Simulation summary

Mo₂RhCo in Pmmm, no. 47, +2.4% strain applied along the [001] axis by r2SCAN+SOC => density of states within about 0.2 eV of the Fermi level 0.587 states/eV per atom, mean Fermi velocity 4.846 10⁵ m/s
CoFe₇ in Fm3̄m, no. 225 by PET-OMat-S (machine-learned potential) (remark: without LO-TO splitting) => top optical phonon 256 cm-1
amorphous Bi61Zr31Ba8 oxide by r2SCAN+rVV10 (remark: a learned potential made the glass; the cells have voids) => Cahill-Pohl minimum thermal conductivity at 300 K 0.53 W/(m K), Cahill-Pohl minimum thermal conductivity at high temperature 0.55 W/(m K), longitudinal speed of sound 3.16 km/s, transverse speed of sound 1.74 km/s
SrCa₂Ag in P4mm, no. 99 by DFT-r2SCAN => theoretical band gap 0.0 eV
Mg₂GaCr₃S₈ in R3̄m, no. 166, temperature: 300 by DFT-HSE06 (remark: without scattering by spins) => lattice thermal conductivity in its best direction at 300 K by the Boltzmann equation in HSE06 11.41 W/(m K), mean lattice thermal conductivity with one isotope of each element at 300 K by the Boltzmann equation in HSE06 11.29 W/(m K), lattice thermal conductivity along a at 300 K by the Boltzmann equation in HSE06 11.41 W/(m K), lattice thermal conductivity along b at 300 K by the Boltzmann equation in HSE06 11.41 W/(m K), lattice thermal conductivity along c at 300 K by the Boltzmann equation in HSE06 10.67 W/(m K)
β-lithium orthotantalate by DFT-r2SCAN => nearest neighbours (Ta–O) 1.88 Å, nearest neighbours (Li–O) 2.04 Å
SrMg₆In₂ in P4/mmm, no. 123 by DFT-PBEsol => lowest optical phonon at the zone centre (negative if imaginary) 61.32 cm⁻¹
magnesium germanium arsenide in I4̄2d, no. 122 by DFT-r2SCAN (remark: a coarse k-mesh leaves it low) => electronic permittivity 9.4
RbPbIrH₆ in P3m1, no. 156 by optB88-vdW => volume 14 Å³/atom
Ag₂CdGeTe₄ in I4̄, no. 82, hole carriers by r2SCAN + spin-orbit coupling (remark: The undoped crystal's own electrons and holes change the coefficient by 10 μV/K or more up to 10¹⁸ per cm³ at 300 K, up to 10¹⁹ at 600 K and up to 10²⁰ at 900 K, and the second set's often at heavier doping and lower temperature too. Those values, of which some even have their sign reversed, hang on the gap, and on giving electrons and holes the same relaxation time. r2SCAN usually makes a gap too narrow. HSE06 gives these bands a gap of 0.61 eV) => Seebeck coefficient at 300 K (doping 1e+18 per cm³) 414 μV/K, Seebeck coefficient at 300 K (doping 1e+19 per cm³) 246 μV/K, Seebeck coefficient at 300 K (doping 1e+20 per cm³) 102 μV/K, Seebeck coefficient at 300 K (doping 1e+21 per cm³) 33 μV/K
1T-HfTe2 in P-3m1, at 300 K by r2SCAN+rVV10 => frequency below which heat is carried (50%) 37 cm-1, frequency below which heat is carried (90%) 103 cm-1
chalcopyrite-type zinc tin phosphide by G0W0 with spin-orbit coupling => theoretical band gap 1.6 eV; vs experiment: band gap = 1.69 eV (295 K, band-to-band photoluminescence)
NiP₃O₉ in P1̄, no. 2 by r2SCAN+U => distance to the next valence band of its spin 0.00 eV
NH4F in P63mc by r2SCAN+rVV10 => energy of formation -1.0 eV/atom; vs experiment: formation enthalpy = -111.6 kcal/mol (solid, 298 K)
RuSbAs in Pmn2₁, no. 31 by r2SCAN + spin-orbit coupling (remark: The undoped crystal's own electrons and holes change the coefficient by 10 μV/K or more up to 10¹⁹ per cm³ at 600 K and up to 10²⁰ at 900 K, and the second set's often at heavier doping and lower temperature too. Those values hang on the gap, and on giving electrons and holes the same relaxation time. r2SCAN usually makes a gap too narrow. HSE06 gives these bands a gap of 0.72 eV) => undoped Seebeck coefficient (300 K) 106 μV/K, undoped Seebeck coefficient (600 K) 64 μV/K, undoped Seebeck coefficient (900 K) 30 μV/K
CrNi5Sb in P4/mmm by DFT-r2SCAN => electrons per atom (filled shells, Cr 3d) 5.1, band centre from the Fermi level (filled shells, Cr 3d) -2.44 eV, electrons per atom (filled shells, Ni 3d) 8.9, band centre from the Fermi level (filled shells, Ni 3d) -2.13 eV, electrons per atom (filled shells, Sb 5s) 1.7, band centre from the Fermi level (filled shells, Sb 5s) -10.36 eV